Simulation summary

According to r²SCAN, KTi(CN2)2 in R-3m (remark: the magnetic order is undecided) has a max. atomic moment of 0.74 μ_B, a magnetic polarization J of 0.11 T and an energetic preference for ferromagnetism over the lowest-lying alternative ordering of 0.0 meV per magnetic atom. According to r²SCAN, ordered Hf₀.₅Zr₀.₅V₂ in F222 has a magnetic moment per atom of 0.00 μ_B/atom. According to HSE, CsHBrF in Pm has a theoretical direct band gap of 5.63 eV and a theoretical Eg^SOC of 5.54 eV. According to r²SCAN+rVV10, V₃Cr₄Bi₂Te₆ in P-3m1 (remark: the magnetic order is undecided) has a magnetic moment per atom of 0.31 μ_B/atom. According to r²SCAN with HSE06 band edges, a substitutional Ca impurity at the Cs site in orthorhombic Cs₂SO₄ (site 4c at 0.33 0.25 0.91) (remark: further charges may be stable) has a no. of unpaired electrons for defect charge +1 of 0.00 and a no. of unpaired electrons for defect charge 0 of 1. At the r²SCAN+rVV10 level, CsRbCuAs in P21/m shows a nearest-neighbour Cu–As distance of 2.31 Å, a nearest-neighbour Rb–As distance of 3.51 Å and a nearest-neighbour Cs–Cu distance of 3.57 Å. At the r²SCAN+rVV10 level, C₄H₁₂N₄O₆ in C2/c shows a single-crystal elastic constant C11 of 42.3 GPa, a single-crystal elastic constant C12 of 18.5 GPa, a single-crystal elastic constant C13 of 8.7 GPa, a single-crystal elastic constant C22 of 37.5 GPa, a single-crystal elastic constant C23 of 15.9 GPa and a single-crystal elastic constant C33 of 20.5 GPa. At the r²SCAN+rVV10 level, C15H14F2N2O in P21212 shows an E_hull of 231 meV per atom, an E_coh of 5.02 eV atom⁻¹ and a mass density of 1.45 g/cm³. According to DD-RSH-CAM, Si on Al's site in ZnAlAsS in R3m has an ε(+/0) − Ev of 2.61 eV and a donor ionization energy (+/0) of 0.03 eV. At the r²SCAN level, LiCmCl₄ in I4₁/a shows a hole effective mass in the ab plane of 3.6 m₀ and a hole effective mass along the c axis of 3.6 m₀. At the GGA-PBEsol level, ilmenite-type NbLiO₃ in R-3 shows a volume of 11.0 Å^3/atom. In experiments on NbLiO3 (R-3), the volume is 11.26 Å³/atom (diffraction). According to Boltzmann equation in PET-MAD, on a structure that the potential relaxed and DFT didn't, Pt₂GeP₂S in P2₁ (temperature: 300) has a κC/(κP + κC) at room temperature (phonon BTE, ML potential) of 0.18 %, a four-phonon scattering rate normalized to the total rate for heat-carrying phonons at room temperature (BTE with MLP force constants) of 4.6 %, a phonon mean free path at which the normalized cumulative κL reaches 0.5 (BTE with an MLFF, T = 300 K) of 168.7 nm, a lattice thermal conductivity along the a axis at room temperature from the Boltzmann transport equation with a machine learning interatomic potential of 30.23 W m⁻¹ K⁻¹, a phononic thermal conductivity κph parallel to the crystallographic b axis at room temperature from the BTE with a machine learning potential (MLP) of 31.49 W m⁻¹ K⁻¹ and a c-axis κ_lat at room temperature from Boltzmann transport with a machine-learned force field of 29.91 W m⁻¹ K⁻¹.